Computed values

- vacancy-ordered double perovskite SnCs₂Cl₆, under an applied pressure of 1.5 GPa: PBEsol (remark: doubtful) harmonic average of the effective mass of holes over crystal directions 1.347 m₀
- ordered W₀.₂Mo₀.₈S₂ (No. 8), (100) plane strained biaxially by +1%: PBE+D3(BJ) harmonic average of the effective mass of holes over crystal directions 0.660 m₀, strain energy 1.694 meV per atom, mean in-plane stress (negative in compression) 1.741 GPa
- antifluorite Na₂Te: PW91 harmonic average of the effective mass of holes over crystal directions 0.605 m₀
- ordered Ba₀.₅Ca₀.₅Zr₀.₅Ti₀.₅O₃ (No. 216): PBE (remark: doubtful) harmonic average of the effective mass of holes over crystal directions 1.246 m₀
- β-SiC, uniaxial strain ε = -3% along [001]: TPSS harmonic average of the effective mass of holes over crystal directions 0.504 m₀ [experimental value: unstrained SiC (3C, F-43m): hole mass = 0.45 m_e]
- wurtzite BeO (P63mc): TASK harmonic average of the effective mass of holes over crystal directions 1.076 m₀
- c-BAs, (001) plane strained biaxially by +1.5%: SCAN harmonic average of the effective mass of holes over crystal directions 0.220 m₀, strain energy 5.653 meV per atom, mean in-plane stress (negative in compression) 4.667 GPa
- Al₂YLuO₆ (No. 123), under an applied pressure of 4.5 GPa: PBEsol harmonic average of the effective mass of holes over crystal directions 0.724 m₀
- In₂Si₂O₇ (No. 12): PBE (remark: doubtful) harmonic average of the effective mass of holes over crystal directions 2.113 m₀
- SnTiC₂ (No. 115): PBEsol harmonic average of the effective mass of holes over crystal directions 0.620 m₀, isotropic shear modulus μ (Hill approximation) 53.07 GPa, Young's modulus E in the Hill approximation 142.3 GPa, C11 266.8 GPa, C12 70.45 GPa
- rock-salt SrTe, under an applied pressure of 2 GPa: MS2 harmonic average of the effective mass of holes over crystal directions 0.371 m₀
- HgZn₅Te₆ (No. 156): LDA harmonic average of the effective mass of holes over crystal directions 0.191 m₀
- wurtzite ZnS (No. 186), uniaxial strain ε = -3% along [0001]: r2SCAN harmonic average of the effective mass of holes over crystal directions 0.454 m₀ [experimental value: unstrained ZnS (P63mc): hole mass = 0.49 m_e (in the basal plane, top)]
- defect chalcopyrite Ga₂HgTe₄: PBEsol harmonic average of the effective mass of holes over crystal directions 0.146 m₀, isotropic shear modulus μ (Hill approximation) 17.69 GPa, Young's modulus E in the Hill approximation 44.57 GPa, C11 45.26 GPa, C12 19.51 GPa
- BAlN₂ (No. 115): PBE (remark: doubtful) harmonic average of the effective mass of holes over crystal directions 0.715 m₀
- NaN3 (R-3m), at 2.5 GPa: PBEsol+D3(BJ) harmonic average of the effective mass of holes over crystal directions 2.001 m₀